Computed values

crystal; symmetry; experiment; theory; remark; result
HfAuZn2; F-43m; -; r2SCAN; -; "energy above hull (E_hull) 64 meV atom⁻¹; E_coh 3.49 eV/atom; density of states at the Fermi energy 0.30 per eV per atom; unrenormalised electronic heat capacity coefficient 2.80 mJ/(mol K²); density 12.64 g/cc; spin-orbit-corrected formation energy per atom -0.325 eV/atom"
SrIrCoSi2; I-4m2; -; PBEsol+DMFT; -; electronic specific-heat coefficient γ 4.590 mJ/(mol K²)
Ti8Al2C3N3; P-3m1; -; r2SCAN; -; "energy above hull (E_hull) 23 meV atom⁻¹; E_coh 6.38 eV/atom; density of states at the Fermi energy 0.38 per eV per atom; unrenormalised electronic heat capacity coefficient 14.4 mJ/(mol K²); density 4.59 g/cc"
LaMgB3O7; Cmme; -; r2SCAN; -; "heat capacity C_v at 50 K 14 J/(mol K); heat capacity C_v at 100 K 47 J/(mol K); heat capacity C_v at 200 K 116 J/(mol K); heat capacity C_v at 298 K 170 J/(mol K); heat capacity C_v at 600 K 250 J/(mol K); heat capacity C_v at 1000 K 280 J/(mol K)"
amorphous Fe74Al13B13; -; -; r2SCAN; a learned potential made the glass; "vibrational entropy at 300 K 3.05 k_B per atom; zero-point vibrational energy 46.6 meV atom⁻¹"
Lu2GeO5; P21/c; -; r2SCAN; -; "heat capacity C_v at 50 K 28.0 J/(mol K); heat capacity C_v at 100 K 69.6 J/(mol K); heat capacity C_v at 200 K 124.0 J/(mol K); heat capacity C_v at 298 K 152.8 J/(mol K); heat capacity C_v at 600 K 184.0 J/(mol K); heat capacity C_v at 1000 K 193.6 J/(mol K)"
CsClO4; F-43m; CsClO4 (Pnma): heat capacity = 108.3 J/(mol K) (298.15 K, evaluated compilation); a learned potential, harmonic, at constant volume, on a structure that the potential relaxed and DFT didn't; -; harmonic heat capacity at 298 K by a learned potential 102.0 J/(mol K)
NbWSeS3; Pm; -; r²SCAN+rVV10; -; "energy above hull (E_hull) 27 meV atom⁻¹; E_coh 5.51 eV/atom; density of states at the Fermi energy 0.38 per eV per atom; unrenormalised electronic heat capacity coefficient 5.34 mJ/(mol K²); density 6.44 g/cc; spin-orbit-corrected formation energy per atom -0.986 eV/atom"
YMg12; I4/mmm; -; r2SCAN; -; "energy above hull (E_hull) 7 meV atom⁻¹; E_coh 1.92 eV/atom; density of states at the Fermi energy 0.38 per eV per atom; unrenormalised electronic heat capacity coefficient 11.6 mJ/(mol K²); density 2.06 g/cc"
CoNi3Zn; P21/m; -; r2SCAN; -; "energy above hull (E_hull) 74 meV atom⁻¹; E_coh 4.07 eV/atom; density of states at the Fermi energy 0.91 per eV per atom; unrenormalised electronic heat capacity coefficient 10.70 mJ/(mol K²); density 9.07 g/cc"
L12 Pd3Sn; Pm-3m; linear thermal expansion coefficient = 12.8 10⁻⁶/K (293 K); PBEsol; -; "average linear CTE at 300 K 12.03 ppm/°C; Grüneisen coefficient at a temperature of 300 K 2.552; molar heat capacity at constant pressure and 300 K 98.76 J/(mol K); absolute entropy at 298.15 K 151.28 J/(mol K)"
Ir6Sn5B2; P-62m; -; r2SCAN; -; "isobaric heat capacity at 300 K 302 J/(mol K); specific heat capacity at 300 K 0.170 J/g·K; electronic heat capacity 1 J/(mol K)"
ScPSe2S2; P-1; -; r²SCAN+rVV10; -; "heat capacity C_v at 50 K 36.6 J/(mol K); heat capacity C_v at 100 K 77.4 J/(mol K); heat capacity C_v at 200 K 117.0 J/(mol K); heat capacity C_v at 298 K 132.0 J/(mol K); heat capacity C_v at 600 K 144.6 J/(mol K); heat capacity C_v at 1000 K 147.6 J/(mol K)"
Mg16WAl12; R3m; -; r2SCAN; -; "energy above hull (E_hull) 84 meV atom⁻¹; E_coh 2.67 eV/atom; density of states at the Fermi energy 0.35 per eV per atom; unrenormalised electronic heat capacity coefficient 24.1 mJ/(mol K²); density 2.67 g/cc; spin-orbit-corrected formation energy per atom 0.038 eV/atom"
La4Sb3As; Cmmm; -; r²SCAN+rVV10; -; "energy above hull (E_hull) 20 meV atom⁻¹; E_coh 5.12 eV/atom; density of states at the Fermi energy 0.07 per eV per atom; unrenormalised electronic heat capacity coefficient 1.28 mJ/(mol K²); density 6.18 g/cc; spin-orbit-corrected formation energy per atom -1.584 eV/atom"
Ca(BF4)3; P63/m; -; r2SCAN; -; "heat capacity C_v at 50 K 88 J/(mol K); heat capacity C_v at 100 K 155 J/(mol K); heat capacity C_v at 200 K 235 J/(mol K); heat capacity C_v at 298 K 286 J/(mol K); heat capacity C_v at 600 K 357 J/(mol K); heat capacity C_v at 1000 K 382 J/(mol K)"
B19 TiAu; -; -; PBEsol+DMFT; -; electronic specific-heat coefficient γ 15.474 mJ/(mol K²)
Ba6BiI5; C2/m; -; r²SCAN+rVV10; -; "energy above hull (E_hull) 1 meV atom⁻¹; E_coh 3.52 eV/atom; density of states at the Fermi energy 0.54 per eV per atom; unrenormalised electronic heat capacity coefficient 15.2 mJ/(mol K²); density 5.43 g/cc; spin-orbit-corrected formation energy per atom -1.573 eV/atom"
Zr3Te4; C2/m; -; r²SCAN+rVV10; -; "energy above hull (E_hull) 14 meV atom⁻¹; E_coh 5.06 eV/atom; density of states at the Fermi energy 0.51 per eV per atom; unrenormalised electronic heat capacity coefficient 8.40 mJ/(mol K²); density 6.83 g/cc; spin-orbit-corrected formation energy per atom -1.056 eV/atom"
BaSrCa2In4; R-3m; -; r2SCAN; -; "energy above hull (E_hull) 52 meV atom⁻¹; E_coh 2.73 eV/atom; density of states at the Fermi energy 0.47 per eV per atom; unrenormalised electronic heat capacity coefficient 8.88 mJ/(mol K²); density 4.93 g/cc"
46Ta2O5–54TiO2 glass (mol%); -; -; r²SCAN+rVV10; a learned potential made the glass; "vibrational entropy at 300 K 2.33 k_B per atom; zero-point vibrational energy 72.8 meV atom⁻¹"
Ti5Ir4Zn; P4/mmm; -; r2SCAN; -; "energy above hull (E_hull) 80 meV atom⁻¹; E_coh 6.09 eV/atom; density of states at the Fermi energy 0.98 per eV per atom; unrenormalised electronic heat capacity coefficient 23.0 mJ/(mol K²); density 11.9 g/cc; spin-orbit-corrected formation energy per atom -0.747 eV/atom"
89Ta2O5–11La2O3 glass (mol%); -; -; r²SCAN+rVV10; a learned potential made the glass; "vibrational entropy at 300 K 2.53 k_B per atom; zero-point vibrational energy 70.2 meV atom⁻¹"
RbNa3(O2)4; I4/mmm; -; r2SCAN; -; "energy above hull (E_hull) 27 meV atom⁻¹; E_coh 3.07 eV/atom; density of states at the Fermi energy 0.36 per eV per atom; unrenormalised electronic heat capacity coefficient 10.1 mJ/(mol K²); density 2.65 g/cc"